Calculated properties

With r2SCAN+U, we obtain for monoclinic Sr3Co2CmO8 [Cm, #8] a volume per atom of 12.7 A^3/atom. In experiments on C24H16S2 (P21/c) at ambient pressure, the volume is 10.14 Å³/atom (293 K, diffraction). Calculations on C24H16S2 [P21/c] (at 1.5 GPa) with PET-MAD-S 1.6+D3(BJ) (machine-learned potential) yield a volume per atom of 8.8 A^3/atom. Calculations on monoclinic Rb2Cu2US4 [C2/m, #12] with r2SCAN yield a volume per atom of 23.6 A^3/atom. With r2SCAN, we obtain for Na3YF8 [Immm] a volume per atom of 13.0 A^3/atom. Calculations on VTaGe [I4/mmm] with PBEsol yield a volume per atom of 15.8 A^3/atom. With optB86b-vdW, we obtain for trigonal TaNb2MoP4 [P3m1, #156] a volume per atom of 15.5 A^3/atom. With r2SCAN, we obtain for orthorhombic Ca6FeN5 [Pnma, #62] a volume per atom of 17.0 A^3/atom. Calculations on orthorhombic HfTi2Au6 [Immm, #71] with r2SCAN yield a volume per atom of 17.4 A^3/atom.